Q: What does r2SCAN+U give for SrCrVO5 (C2/c)?
A: The closest V–O contact distance is 1.71 Å, the closest Cr–O contact distance is 1.89 Å and the closest Sr–O contact distance is 2.36 Å.

Task: estimate the hybrid DFT (HSE06) result for an aluminum–titanium defect pair (AlSi–TiHf) in zircon-type HfSiO4.
Answer: total magnetic moment in charge state +2 3 Bohr magnetons, total magnetic moment in charge state +1 2 Bohr magnetons, total magnetic moment in charge state 0 1 Bohr magnetons, total magnetic moment in charge state -1 0 Bohr magnetons, total magnetic moment in charge state -2 1 Bohr magnetons and total magnetic moment in charge state -3 2 Bohr magnetons

Q: What does DFT (r2SCAN) give for Y2MnGa6 (Fm-3m)?
A: The volume-specific absorption cross-section σ_abs/V of a small sphere in H₂O (400–700 nm) is 11 μm²/μm³ and the volume-specific absorption cross-section σ_abs/V of a small sphere in H₂O (700–1350 nm) is 5.1 μm²/μm³.

Task: estimate the DFT (r2SCAN) result for a lanthanum dopant on a barium site (LaBa) in Ag3 Ba2 Sn5 (C222, no. 21) (1/6 substitution).
Answer: ΔE_sub 0.5 eV

Q: What does Boltzmann equation in r2SCAN+rVV10 give for CuAu-ordered InAlAs2 (P-4m2, no. 115)?
A: The wave-like tunneling fraction of the lattice thermal conductivity at 300 K from the Boltzmann transport equation with r2SCAN is 0.00 %, the highest-to-lowest directional ratio of lattice thermal conductivity κ_l at 300 K obtained by solving the BTE with r2SCAN force constants is 1.34, the minimum principal component of κ_ph(300 K) from the BTE at the r²SCAN level is 20.08 W/m-K, the average phonon linewidth-to-frequency ratio at 300 K from the Boltzmann transport equation with r2SCAN is 0.50 % and the r2SCAN BTE lattice thermal conductivity at 300 K, averaged over x, y and z is 24.70 W/m-K.

Q: What does r2SCAN+rVV10 give for Ag2 Ba3 P4 Zn2 (P-3m1, no. 164)?
A: The average Ba Bader charge is 1.33 e, the average Ag Bader charge is -0.17 e, the average Zn Bader charge is 0.61 e and the average P Bader charge is -1.21 e.

Q: What does BEEF-vdW give for 2H-WS2 (P63/mmc) (remark: without LO-TO splitting)?
A: The top zone-centre optical mode is 426 cm^-1.
Experimentally, it has a highest zone-centre phonon of 438.3 cm⁻¹ (powder, 300 K, infrared reflectance).

Q: What does r2SCAN+rVV10 give for As4 Cu1 Mg1 Sn2 (I-4, no. 82)?
A: The EFG V_zz (Mg) is -0.13 ×10²¹ V/m², the quadrupole asymmetry parameter for magnesium is 0.00, the magnitude of the Mg quadrupole coupling constant is 0.635 MHz, the highest pure quadrupole resonance frequency of magnesium is 0.190 MHz, the EFG V_zz (Cu) is 0.68 ×10²¹ V/m² and the quadrupole asymmetry parameter for copper is 0.00.